| Crystal | Space group | System | experiment | Theory | Result |
|---|---|---|---|---|---|
| Zr6ZnBi | Pm-3, #200 | - | - | DFT (r2SCAN) | energy above the hull (EAH) 92 meV/atom; E_coh 4.92 eV atom⁻¹; electronic DOS g(E_F) 0.94 per eV per atom; γ_bare 17.68 mJ/(mol K²); mass density 7.76 g/cm³; formation energy with SOC -0.166 eV atom⁻¹ |
| ZrNi4Al2 | P2_1/m, #11 | - | - | DFT (r2SCAN) | energy above the hull (EAH) 91 meV/atom; E_coh 5.01 eV atom⁻¹; electronic DOS g(E_F) 0.51 per eV per atom; γ_bare 8.47 mJ/(mol K²); mass density 6.86 g/cm³ |
| Ti6ZnAl2 | C2/m, #12 | - | - | DFT (r2SCAN) | energy above the hull (EAH) 62 meV/atom; E_coh 4.33 eV atom⁻¹; electronic DOS g(E_F) 0.58 per eV per atom; γ_bare 12.33 mJ/(mol K²); mass density 4.55 g/cm³ |
| CrTiF6 | P-1, #2 | - | - | r²SCAN+U | constant-volume heat capacity at 50 K 23.2 J/(mol K); constant-volume heat capacity at 100 K 70.4 J/(mol K); constant-volume heat capacity at 200 K 132.8 J/(mol K); constant-volume heat capacity at 298 K 161.6 J/(mol K); constant-volume heat capacity at 600 K 188.8 J/(mol K); constant-volume heat capacity at 1000 K 195.2 J/(mol K) |
| LaMg5Ga2 | Immm, #71 | - | - | DFT (r2SCAN) | energy above the hull (EAH) 29 meV/atom; E_coh 2.57 eV atom⁻¹; electronic DOS g(E_F) 0.36 per eV per atom; γ_bare 6.72 mJ/(mol K²); mass density 3.60 g/cm³ |
| double perovskite barium manganese tungstate (Ba2MnWO6) | - | - | - | r²SCAN+U | 50 K vibrational entropy 22 J/(mol K); 100 K vibrational entropy 76 J/(mol K); 200 K vibrational entropy 174 J/(mol K); 298 K vibrational entropy 250 J/(mol K); 600 K vibrational entropy 405 J/(mol K); 1000 K vibrational entropy 528 J/(mol K) |
| Au2Ti | Cmcm | - | - | PBEsol+DMFT | linear specific heat coefficient γ 13.821 mJ/(mol K²) |
| barium vanadium trisulfide (BaVS3) | Pm-3m, #221 | P = 4 GPa | - | PBEsol+DMFT | linear specific heat coefficient γ 7.875 mJ/(mol K²) |
| Y2PdAu | P21/m | - | - | DFT (r2SCAN) | energy above the hull (EAH) 0.0 meV/atom; E_coh 4.88 eV atom⁻¹; electronic DOS g(E_F) 0.55 per eV per atom; γ_bare 5.20 mJ/(mol K²); mass density 8.64 g/cm³; formation energy with SOC -0.963 eV atom⁻¹ |
| Y2NiGe | Amm2 | - | - | PBEsol+DMFT | linear specific heat coefficient γ 5.860 mJ/(mol K²) |
| Ti3In | I4/mmm | -1% uniaxial strain along [001] | - | PBEsol+DMFT | linear specific heat coefficient γ 9.828 mJ/(mol K²) |
| MgNiZn | Imma, #74 | - | - | PBEsol+DMFT | linear specific heat coefficient γ 3.204 mJ/(mol K²) |
| Y4RhGa3 | Pmm2 | - | - | DFT (r2SCAN) | energy above the hull (EAH) 39 meV/atom; E_coh 4.56 eV atom⁻¹; electronic DOS g(E_F) 0.87 per eV per atom; γ_bare 16.32 mJ/(mol K²); mass density 5.97 g/cm³ |
| Ca4Ni3Ga | Pmm2, #25 | - | - | DFT (r2SCAN) | energy above the hull (EAH) 56 meV/atom; E_coh 3.33 eV atom⁻¹; electronic DOS g(E_F) 0.60 per eV per atom; γ_bare 11.36 mJ/(mol K²); mass density 3.66 g/cm³ |
| CoFeTe4 | P2/m | - | - | r²SCAN+rVV10 | energy above the hull (EAH) 49 meV/atom; E_coh 3.42 eV atom⁻¹; electronic DOS g(E_F) 0.38 per eV per atom; γ_bare 5.46 mJ/(mol K²); mass density 7.38 g/cm³; formation energy with SOC -0.098 eV atom⁻¹ |
| Cu5IrCl12 | C2/m, #12 | - | - | r²SCAN+U+rVV10 | energy above the hull (EAH) 10 meV/atom; electronic DOS g(E_F) 0.27 per eV per atom; γ_bare 11.7 mJ/(mol K²); mass density 4.17 g/cm³; formation energy with SOC -0.728 eV atom⁻¹ |
| BaSrSiS4 | P21/m | - | - | r²SCAN+rVV10 | constant-volume heat capacity at 50 K 51.8 J/(mol K); constant-volume heat capacity at 100 K 98.7 J/(mol K); constant-volume heat capacity at 200 K 139.3 J/(mol K); constant-volume heat capacity at 298 K 155.4 J/(mol K); constant-volume heat capacity at 600 K 168.7 J/(mol K); constant-volume heat capacity at 1000 K 172.2 J/(mol K) |
| ordered Al0.4In0.6N | Imm2, #44 | - | - | PET-OMAD-S (machine-learned potential) | minimum optical phonon frequency ω_min at the Γ point (imaginary modes negative) 83.74 cm-1; mean linear thermal expansivity at 300 K 3.312 ppm/K; thermodynamic Grüneisen parameter γ_th at 300 K 0.683; heat capacity C_p at 300 K 36.24 J/(mol K); entropy at 298.15 K 36.70 J/(mol K) |
| beta-gallium sesquiselenide (Ga2Se3) | Cc, #9 | - | linear thermal expansion coefficient = 8.9 10⁻⁶/K (monoclinic); Ga2Se3 (cubic zinc blende with disordered cation vacancies, F-43m): heat capacity = 120.6 J/(mol K) (powder, 298 K, Tian-Calvet and relaxation calorimetry); Ga2Se3 (phase not stated): standard entropy = 184 J/(mol K) (298 K, emf cell) | PET-OMAD-S (machine-learned potential) | minimum optical phonon frequency ω_min at the Γ point (imaginary modes negative) 51.10 cm-1; mean linear thermal expansivity at 300 K 13.82 ppm/K; thermodynamic Grüneisen parameter γ_th at 300 K 0.791; heat capacity C_p at 300 K 119.15 J/(mol K); entropy at 298.15 K 185.35 J/(mol K) |
| Na3Si3N5 | Cm, #8 | - | - | a learned potential, harmonic, on a structure that the potential relaxed and DFT didn't | ω_upper/ω_lower of the lowest phonon gap (MLIP, 1 if none) 1; zero-point energy from a machine-learned potential 88.3 meV/atom; S_vib (298 K, MLIP) 170 J/(mol K) |
| brannerite-type zinc metavanadate (ZnV2O6) | C2/m, #12 | - | - | DFT (r2SCAN) | constant-volume heat capacity at 50 K 26.1 J/(mol K); constant-volume heat capacity at 100 K 70.2 J/(mol K); constant-volume heat capacity at 200 K 130.5 J/(mol K); constant-volume heat capacity at 298 K 163.8 J/(mol K); constant-volume heat capacity at 600 K 203.4 J/(mol K); constant-volume heat capacity at 1000 K 216.0 J/(mol K) |
| Sc3Pd2Cu | P4/mmm, #123 | - | - | PBEsol+DMFT | linear specific heat coefficient γ 8.778 mJ/(mol K²) |
| MnZrSe3 | C2/m | - | - | DFT (r2SCAN) | constant-volume heat capacity at 50 K 50.5 J/(mol K); constant-volume heat capacity at 100 K 91.5 J/(mol K); constant-volume heat capacity at 200 K 114.5 J/(mol K); constant-volume heat capacity at 298 K 120.0 J/(mol K); constant-volume heat capacity at 600 K 123.5 J/(mol K); constant-volume heat capacity at 1000 K 124.5 J/(mol K) |
| LaRh2Sn | R-3m, #166 | - | - | DFT (r2SCAN) | energy above the hull (EAH) 49 meV/atom; E_coh 5.27 eV atom⁻¹; electronic DOS g(E_F) 0.48 per eV per atom; γ_bare 4.52 mJ/(mol K²); mass density 8.91 g/cm³; formation energy with SOC -0.748 eV atom⁻¹ |
| Nb5Rh4Pd | P4/mmm, #123 | - | - | DFT (r2SCAN) | energy above the hull (EAH) 13 meV/atom; E_coh 6.23 eV atom⁻¹; electronic DOS g(E_F) 0.80 per eV per atom; γ_bare 18.8 mJ/(mol K²); mass density 10.37 g/cm³ |
| Cd2Gd2NiPtGe4 | C222, #21 | - | - | PBEsol+DMFT | linear specific heat coefficient γ 6.32 mJ/(mol K²) |
| MgIn3Bi | P-1, #2 | - | - | r²SCAN+rVV10 | energy above the hull (EAH) 90 meV/atom; E_coh 2.48 eV atom⁻¹; electronic DOS g(E_F) 0.39 per eV per atom; γ_bare 4.60 mJ/(mol K²); mass density 7.31 g/cm³; formation energy with SOC -0.017 eV atom⁻¹ |
| Ti2NbAl5 | Pmmm, #47 | - | - | PET-OMAD-S (machine-learned potential) | minimum optical phonon frequency ω_min at the Γ point (imaginary modes negative) 157.8 cm-1; mean linear thermal expansivity at 300 K 10.10 ppm/K; thermodynamic Grüneisen parameter γ_th at 300 K 1.466; heat capacity C_p at 300 K 179.84 J/(mol K); entropy at 298.15 K 191.36 J/(mol K) |
| ScHf2AlC | P4/mmm, #123 | - | - | DFT (r2SCAN) | energy above the hull (EAH) 77 meV/atom; E_coh 6.20 eV atom⁻¹; electronic DOS g(E_F) 0.41 per eV per atom; γ_bare 4.80 mJ/(mol K²); mass density 8.29 g/cm³; formation energy with SOC -0.610 eV atom⁻¹ |
| Hf4Mn2Fe3Co3 | C2/m, #12 | - | - | PBEsol+DMFT | linear specific heat coefficient γ 75.65 mJ/(mol K²) |
| La2Mn2O3Se2 | I4/mmm, #139 | - | - | DFT (r2SCAN) | constant-volume heat capacity at 50 K 63.0 J/(mol K); constant-volume heat capacity at 100 K 126.0 J/(mol K); constant-volume heat capacity at 200 K 180.9 J/(mol K); constant-volume heat capacity at 298 K 201.6 J/(mol K); constant-volume heat capacity at 600 K 217.8 J/(mol K); constant-volume heat capacity at 1000 K 222.3 J/(mol K) |
| Sr2NiIr3As4 | P-4m2, #115 | - | - | DFT (r2SCAN) | energy above the hull (EAH) 81 meV/atom; E_coh 4.76 eV atom⁻¹; electronic DOS g(E_F) 0.53 per eV per atom; γ_bare 12.4 mJ/(mol K²); mass density 9.88 g/cm³; formation energy with SOC -0.641 eV atom⁻¹ |